DFT results

SrZnSn5 (space group Cc) by DFT-r2SCAN => V/N 32 Å^3/atom
IrSn₂ (space group Cmce) by DFT-r2SCAN => V/N 21 Å^3/atom [expt.: IrSn2 (Fm-3m): volume = 21.22 Å³/atom (diffraction)]